Simulation summary

Compound  Symmetry  Case  Functional  Remark  Result  experiment
Ba3Sr3Ca  P63/m  -  DFT-r2SCAN  -  spontaneous magnetization 0.002 T; spin polarization at EF 44 %  -
KMg2Cd2Bi3  R-3m  -  PET-OMat-S (machine-learned potential)  -  cell volume per atom 33.6 Å³ per atom  -
AlIrO4  Cmmm  -  DFT-r2SCAN  -  cell volume per atom 9.8 Å³ per atom  -
CaLa2Ta2N6  I4/mmm  p-type transport  HSE06 + spin-orbit coupling  -  Seebeck coefficient at 600 K and a carrier concentration of 1e+18 cm⁻³ 575 μV K⁻¹; Seebeck coefficient at 600 K and a carrier concentration of 1e+19 cm⁻³ 382 μV K⁻¹; Seebeck coefficient at 600 K and a carrier concentration of 1e+20 cm⁻³ 187 μV K⁻¹; Seebeck coefficient at 600 K and a carrier concentration of 1e+21 cm⁻³ 63 μV K⁻¹  -
Cs2UBr6  Fm-3m  -  r2SCAN+U  -  theoretical Eg (direct) 1.81 eV; theoretical band gap with SOC 1.57 eV  -
Na2Mn2GaTe5  C2  -  DFT-r2SCAN  -  formation energy per atom -0.64 eV/atom  -
C2H8N8O6  P-1  -  DFT-HSE06  -  theoretical Eg 2.63 eV  -
FeAlGe  P42/mmc  gallium on the aluminum site (GaAl), dopant: Ga, 25%  DFT-HSE06  -  N(E) within ~0.4 eV of EF 0.368 states/eV per atom  -
amorphous As42Se35Te23  -  -  r2SCAN+rVV10  a learned potential made the glass; this method failed its lab check; its conductivities tend to be low  κAF at 300 K 0.142 W/mK; Dth at 300 K 0.109 mm²/s  -
LaCeBr6  P-6  -  r2SCAN+U shifted to the HSE06 gap  -  E_onset (direct absorption, α = 1/μm) 4.97 eV; theoretical absorption onset relative to the band gap 0.65 eV; E_onset (direct absorption, α = 10/μm) 5.98 eV; α at 589 nm (direct transitions only) 0.00 per μm; photovoltaic efficiency limit of a 0.5 μm film from direct optical transitions 0.0 %  -
BaAuAlGe2  I4mm  -  DFT-r2SCAN  -  ε1 at 633 nm -4.7; ε2 at 633 nm 13  -
Rb3Tm3NpS8  R-3m  -  DFT-HSE06  4f levels left out  theoretical Eg 2.85 eV  -
monolayer SnO on RhTe2  -  -  r2SCAN+rVV10  -  unrelaxed interfacial cleavage energy 0.347 J m⁻²; sheet-to-surface distance 3.137 angstrom; WF of the contact 5.201 eV; change in E_vac after adding the 2D layer -0.842 eV  -
CsAg2VO4  I-42m  -  DFT-r2SCAN  -  principal EFG component Vzz at the V site -2.32 ×10²¹ V/m²; V quadrupolar asymmetry parameter ηQ 0.00; magnitude of e²qQ/h at the V site 2.92 MHz; position of the highest-frequency peak in the vanadium NQR spectrum 0.626 MHz; principal EFG component Vzz at the O site -3.88 ×10²¹ V/m²; O quadrupolar asymmetry parameter ηQ 0.51  -
SrPbHgCl6  P-31c  -  r2SCAN+rVV10  -  principal EFG component Vzz at the Cl site 9.80 ×10²¹ V/m²; Cl quadrupolar asymmetry parameter ηQ 0.65; magnitude of e²qQ/h at the Cl site 19.4 MHz; position of the highest-frequency peak in the chlorine NQR spectrum 10.3 MHz  -
RuSbS  P21/c  bromine on the sulfur site (BrS)  r2SCAN with HSE06 band edges  -  transition level ε(+/0) measured from the VBM 0.97 eV; transition level ε(+/0) measured down from the CBM 0.57 eV; transition level ε(0/−) measured from the VBM 1.19 eV; transition level ε(0/−) measured down from the CBM 0.35 eV  -
monoclinic Eu2SiO4  -  -  DFT-HSE06  -  theoretical Eg 2.47 eV  band gap 2.5 eV (295 K, optical absorption edge)
Ca3(SO4)3·2H2O  C2  -  DFT-HSE06  -  theoretical Eg 7.88 eV  -
MgAg5Zn2  I4/mcm  neutral zinc-on-magnesium antisite defect (ZnMg), 32-atom simulation cell, with respect to the elemental phases  r2SCAN-L  doubtful: it includes the strain energy of another functional's geometry  formation energy 0.21 eV  -
Zr4W2C3P3  C2/c  -  DFT-r2SCAN  -  occupied P 3p band centre relative to EF -3.82 eV  -
Sr2Ir3PtAs4  P-4m2  -  DFT-r2SCAN  -  mean Bader effective charge QB of Sr 1.41 e; mean Bader effective charge QB of Ir -0.67 e; mean Bader effective charge QB of Pt -0.56 e; mean Bader effective charge QB of As -0.06 e  -
Rb2PdF6  Fm-3m  -  r2SCAN with HSE06 band edges  only lower bounds  depth of the n-type pinning level below EC -0.36 eV  -
HfAsSe  Immm  -  DFT-r2SCAN  -  plasma frequency ωp 1.51 eV; √⟨v_F²⟩ 3.68 ×10⁵ m/s; resistivity–mean free path product (ρλ) 90.8 ×10⁻¹⁶ Ω m²; lowest Drude plasma frequency 0.88 eV; max. plasma freq. 2.30 eV; electrical resistivity times electron mean free path (ρ·λ) for transport along the best axis 42.2 ×10⁻¹⁶ Ω m²  -
Sc3VO6  R3  -  DFT-PBEsol  -  energy relative to the composition-weighted average of V2O3 and Sc2O3 in their R-3c forms 55.30 meV/atom; νH 0.328; polycrystalline longitudinal elastic wave velocity vl 8.362 km s⁻¹; polycrystalline transverse sound velocity 4.234 km s⁻¹; θD^el 634.5 K  -
MnFe4Si3  Amm2  -  DFT-r2SCAN  -  net magnetization 1.31 μB per atom  MnFe4Si3 (alloy, P63/mcm): saturation moment per atom 0.9523 μB (20 K, vibrating-sample magnetometry)
ordered Mg0.4Zn0.6O  I4/mmm  -  PET-OMAD-S+D3(BJ) (machine-learned potential)  -  cell volume per atom 9.4 Å³ per atom  -
Co3Cu3H2  P-3m1  -  DFT-r2SCAN  -  max. atomic moment 1.73 Bohr magnetons; spontaneous magnetization 0.00 T; spin polarization ratio at the Fermi energy (absolute value) 0.00 %; ferromagnetic stabilization energy relative to the lowest competing magnetic order -21 meV per magnetic atom  -
La2Ti2SiO9  C2/m  conduction-band electrons  HSE06 + spin-orbit coupling  -  peak τ-scaled power factor σS²/τ at 300 K 13 ×10¹⁰ W/(m K² s); peak τ-scaled power factor σS²/τ at 600 K 17 ×10¹⁰ W/(m K² s); peak τ-scaled power factor σS²/τ at 900 K 19 ×10¹⁰ W/(m K² s)  -
GeVTe4  Cmc21  -  r2SCAN+rVV10  -  NN Ge–V separation 2.65 angstrom; smallest tellurium–tellurium separation d_min 2.67 angstrom; NN Ge–Te separation 2.68 angstrom  -
ScCoIrGa  F-43m  -  DFT-r2SCAN  -  density of electronic states at εF 0.28 per eV per atom  -
LiPtH2F8  P-1  -  DFT-HSE06  -  maximum magnitude of the atomic-sphere moment μ(Pt) 0.42 Bohr magnetons; maximum magnitude of the atomic-sphere moment μ(F) 0.13 Bohr magnetons  -
TaAlB4  Immm  -  DFT-r2SCAN  -  unscreened Drude plasma energy 5.17 eV; minimum unscreened plasma energy over polarizations 5.02 eV; solar absorptance of an opaque sample 44 %; VLT (10 nm film) 28 %; hyperbolic bandwidth 0.00 eV; average imaginary part of the interband relative permittivity (800–2500 nm) 28  -